Calculated properties

VGaAl (Cmmm) by r2SCAN meta-GGA => Al 3p electron count per atom (filled states) 2.1, E_F-referenced center of mass of the occupied Al 3p partial DOS -3.51 eV
orthorhombic CaRh2B2 (Fddd, no. 70) by r2SCAN + spin-orbit coupling (remark: The undoped crystal's own electrons and holes change the coefficient by 10 μV/K or more up to 10²¹ per cm³ at 300 K, up to 10²¹ at 600 K and up to 10²¹ at 900 K, and the second set's often at heavier doping and lower temperature too. Those values hang on the overlap, and on giving electrons and holes the same relaxation time. r2SCAN can close a real gap. HSE06 gives these bands no gap) => intrinsic thermopower at 300 K 8 μV/K, intrinsic thermopower at 600 K 13 μV/K, intrinsic thermopower at 900 K 16 μV/K
hexagonal ordered Sr0.5Ca0.5Pt3Al2 (P6/mmm, no. 191) by DFT (PBEsol) => average volume per atom 17.7 Å^3/atom
rhombohedral BiSiTe3 (R-3, no. 148), V_Si defect, at the chemical potential limit most favorable to the defect by r2SCAN+rVV10 with HSE06 band edges (remark: further charges may be stable) => ΔH_f (E_F = E_VBM + E_g/2) 0.52 eV
B1 magnesium monosulfide by diffusion Monte Carlo on cohesion (with LDA's fixed nodes) => atomisation energy per atom calculated with diffusion QMC 3.92 eV atom⁻¹; vs lab value: cohesive energy = 739 kJ/mol (heats of formation)
monoclinic CsZnVCl6 (C2, no. 5) by r2SCAN+U+rVV10 => Cl 3p electron count per atom (filled states) 5.6, centre of gravity of the occupied Cl 3p states with respect to the top of the valence band -2.30 eV
rhombohedral DyAl3 (R-3m, no. 166) by r2SCAN meta-GGA => orbital-resolved DOS at E_F for Dy 5d (eV⁻¹ per Dy atom) 0.40, orbital-resolved DOS at E_F for Al 3p (eV⁻¹ per Al atom) 0.20
Sr2In2O5 (C2/m), (100) surface, 14.4 Å film by HSE06 hybrid DFT => average distance from each atom to its closest neighbor 2.220 angstrom, vertical distance between the film's topmost and bottommost nuclei 12.40 angstrom, minimum interatomic distance 2.087 angstrom
hexagonal titanium(IV) selenide (P6_3mc, no. 186), P = 2 GPa by rev-vdW-DF2 => average volume per atom 20.8 Å^3/atom; vs lab value: TiSe2 (P-3m1) at ambient pressure: volume = 21.80 Å³/atom (diffraction)
interface of GaAs0.5Sb0.5 with In0.375Al0.1875Ga0.4375Sb grown on InAs(001) by HSE06 + spin-orbit coupling => conduction band discontinuity ΔE_c (positive if higher in In0.375Al0.1875Ga0.4375Sb) 0.506 eV, valence band discontinuity ΔE_v (positive if higher in GaAs0.5Sb0.5) -0.178 eV, calculated E_g(GaAs0.5Sb0.5) 0.299 eV, calculated E_g(In0.375Al0.1875Ga0.4375Sb) 0.627 eV
Al3Ga2P2As3 (Cm) by SevenNet-0 (machine-learned potential) => K_0 75 GPa
monoclinic YPdF7 (P2_1/c, no. 14) by r2SCAN meta-GGA => average electron effective mass 5.80 m₀
tetragonal Sm2BiO2 (I4/mmm, no. 139) by r2SCAN meta-GGA (remark: 4f levels left out) => bandgap calculated with spin–orbit coupling (SOC) 0.00 eV
orthorhombic Nb4Cr5MnFe2 (Amm2, no. 38) by r2SCAN meta-GGA => μ_Mn -2.49 Bohr magnetons
SrP5 (Pnma) by r2SCAN meta-GGA => α_s (opaque sample) 63 %, luminous transmittance T_lum for a 10 nm thin film 39 %, bandwidth of hyperbolic dispersion 0.45 eV, average interband ε₂ between 800 and 2500 nm 7.9
orthorhombic Sc2TiO5 (Amm2, no. 38) by DD-r2SCANH => calculated band-gap energy 5.71 eV
parawollastonite (monocalcium silicate) (P2_1/c, no. 14) by HSE06 hybrid DFT => calculated band-gap energy 6.71 eV
trigonal ordered Mg0.5Cd0.5Se (P3m1, no. 156), Li_Cd defect, at the chemical potential limit most favorable to the defect by r2SCAN+rVV10 with HSE06 band edges => formation energy at the VBM for charge state +1 1.06 eV, formation energy at the VBM for charge state 0 1.07 eV, formation energy at the VBM for charge state -1 1.49 eV
tetragonal Ti4WCo3 (P4/mmm, no. 123) by HSE06 hybrid DFT => average volume per atom 13.6 Å^3/atom
triclinic Bi2MnScO6 (P-1, no. 2), (110) surface plane by r2SCAN meta-GGA => surface formation energy 0.58 J m-2
rhombohedral vanadium(IV) sulfide (R3m, no. 160) by r2SCAN+rVV10 => calculated lowest direct bandgap 0.79 eV
rhombohedral CaLaCo4 (R3m, no. 160) by r2SCAN meta-GGA => formation energy 0.15 eV atom⁻¹
monoclinic CsNdCr2O8 (P2/c, no. 13) by r2SCAN meta-GGA => average electron effective mass 18.00 m₀
Sr3Pt3Zn (Cmcm) by r2SCAN meta-GGA => Pt 5d electron count per atom (filled states) 9.4, E_F-referenced center of mass of the occupied Pt 5d partial DOS -2.99 eV, Zn 3d electron count per atom (filled states) 10, E_F-referenced center of mass of the occupied Zn 3d partial DOS -7.34 eV